{"formula": "rhombohedral Mn2Fe2Ni3", "sg": "No. 160", "xc": "PBEsol+DMFT", "coefficient of the T-linear term in the electronic heat capacity [mJ/(mol K²)]": 75.32}
{"formula": "rhombohedral Mg2NCl", "sg": "No. 166", "xc": "r2SCAN, harmonic", "ratio of upper to lower edge energy of the lowest-energy phonon gap with the r2SCAN meta-GGA (taken as 1 if gapless)": 1, "zero-point energy (r2SCAN) [meV per atom]": 57.3, "vibrational entropy S_vib at 298 K (r2SCAN) [J/(mol K)]": 82.8}
{"formula": "tetragonal Cr2Mn3", "sg": "No. 139", "case": "double counting: fixed, bands: r2scan, kelvin: 600", "xc": "r2SCAN+DMFT at 600 K with a fixed double counting", "proportion of states on the magnetic ions at the poorer edge of the DMFT band gap, defined as 0 if the gap is absent or set by a broad band [%]": 0.00, "electronic heat capacity coefficient by DMFT [mJ/(mol K²)]": 40.5}
{"formula": "rhombohedral TaV3Te8", "sg": "No. 166", "case": "two-dimensional structure, 2-layer-thick film", "xc": "PBEsol+DMFT", "coefficient of the T-linear term in the electronic heat capacity [mJ/(mol K²)]": 128.5}
{"formula": "hexagonal Hf3RhPd2Al3", "sg": "No. 189", "xc": "DFT (r2SCAN)", "E_above_hull [meV per atom]": 22, "cohesive energy [eV atom⁻¹]": 5.63, "density of states at the Fermi level [per eV per atom]": 0.62, "bare linear specific-heat coefficient γb [mJ/(mol K²)]": 13.14, "density [g/cm^3]": 10.02, "ΔEf with SOC [eV atom⁻¹]": -0.801}
{"formula": "trigonal LiNb2Se4", "sg": "No. 164", "xc": "r2SCAN+rVV10", "E_above_hull [meV per atom]": 19, "cohesive energy [eV atom⁻¹]": 4.86, "density of states at the Fermi level [per eV per atom]": 0.49, "bare linear specific-heat coefficient γb [mJ/(mol K²)]": 7.98, "density [g/cm^3]": 6.13}
{"formula": "cubic Sc6Zn2ON", "sg": "No. 225", "xc": "DFT (r2SCAN)", "E_above_hull [meV per atom]": 0.0, "cohesive energy [eV atom⁻¹]": 4.80, "density of states at the Fermi level [per eV per atom]": 0.38, "bare linear specific-heat coefficient γb [mJ/(mol K²)]": 9.0, "density [g/cm^3]": 4.29}
{"formula": "tetragonal Ir5CoAl4 (110)", "sg": "No. 123", "case": "film 4.2 angstroms in thickness", "xc": "PBEsol+DMFT", "coefficient of the T-linear term in the electronic heat capacity [mJ/(mol K²)]": 92.79}
{"formula": "rock-salt ZrN", "sg": "Fm-3m", "xc": "DFT (PBEsol)", "orientation-averaged linear thermal expansion coefficient αL(300 K) [×10⁻⁶ K⁻¹]": 6.071, "Grüneisen γ(300 K)": 1.773, "Cp(300 K) [J/(mol K)]": 39.90, "third-law entropy at 298.15 K [J/(mol K)]": 37.30, "lab value": "linear thermal expansion coefficient = 7.24 10⁻⁶/K (fcc), heat capacity = 40.4 J/(mol K) (298 K), standard entropy = 9.29 cal/(mol K) (298 K, S298 - S0, without zero-point entropy)"}
{"formula": "cubic CuNi2Te4", "sg": "No. 227", "xc": "DFT (r2SCAN)", "E_above_hull [meV per atom]": 7, "cohesive energy [eV atom⁻¹]": 3.37, "density of states at the Fermi level [per eV per atom]": 0.51, "bare linear specific-heat coefficient γb [mJ/(mol K²)]": 8.40, "density [g/cm^3]": 7.28, "ΔEf with SOC [eV atom⁻¹]": -0.184}
{"formula": "Co5PtS8", "sg": "F-43m", "xc": "DFT (r2SCAN)", "E_above_hull [meV per atom]": 51, "cohesive energy [eV atom⁻¹]": 4.27, "density of states at the Fermi level [per eV per atom]": 0.36, "bare linear specific-heat coefficient γb [mJ/(mol K²)]": 11.8, "density [g/cm^3]": 5.84, "ΔEf with SOC [eV atom⁻¹]": -0.482}
{"formula": "tetragonal BaCuN", "sg": "No. 131", "xc": "DFT (r2SCAN)", "E_above_hull [meV per atom]": 99, "cohesive energy [eV atom⁻¹]": 3.96, "density of states at the Fermi level [per eV per atom]": 0.15, "bare linear specific-heat coefficient γb [mJ/(mol K²)]": 1.05, "density [g/cm^3]": 6.10}
{"formula": "rhombohedral Eu3Au2", "sg": "No. 148", "xc": "DFT (r2SCAN)", "E_above_hull [meV per atom]": 0.0, "cohesive energy [eV atom⁻¹]": 3.42, "density of states at the Fermi level [per eV per atom]": 0.73, "bare linear specific-heat coefficient γb [mJ/(mol K²)]": 8.65, "density [g/cm^3]": 9.50, "ΔEf with SOC [eV atom⁻¹]": -0.762}
{"formula": "CrB-type NbB", "xc": "PBEsol+DMFT", "coefficient of the T-linear term in the electronic heat capacity [mJ/(mol K²)]": 1.268, "lab value": "Sommerfeld coefficient = 1.39 mJ/(mol K²) (traces of Nb3B2)"}
{"formula": "orthorhombic YNi4Al", "sg": "No. 65", "xc": "DFT (r2SCAN)", "E_above_hull [meV per atom]": 0.0, "cohesive energy [eV atom⁻¹]": 4.88, "density of states at the Fermi level [per eV per atom]": 0.49, "bare linear specific-heat coefficient γb [mJ/(mol K²)]": 6.84, "density [g/cm^3]": 7.02, "lab value": "YNi4Al (Haucke compound, P6/mmm): Sommerfeld coefficient = 11.82 mJ/(mol K²) (polycrystal, low-temperature calorimetry)"}
{"formula": "tetragonal Ni7Al (100)", "sg": "No. 139", "case": "film 5.2 angstroms in thickness", "xc": "PBEsol+DMFT", "coefficient of the T-linear term in the electronic heat capacity [mJ/(mol K²)]": 177.76}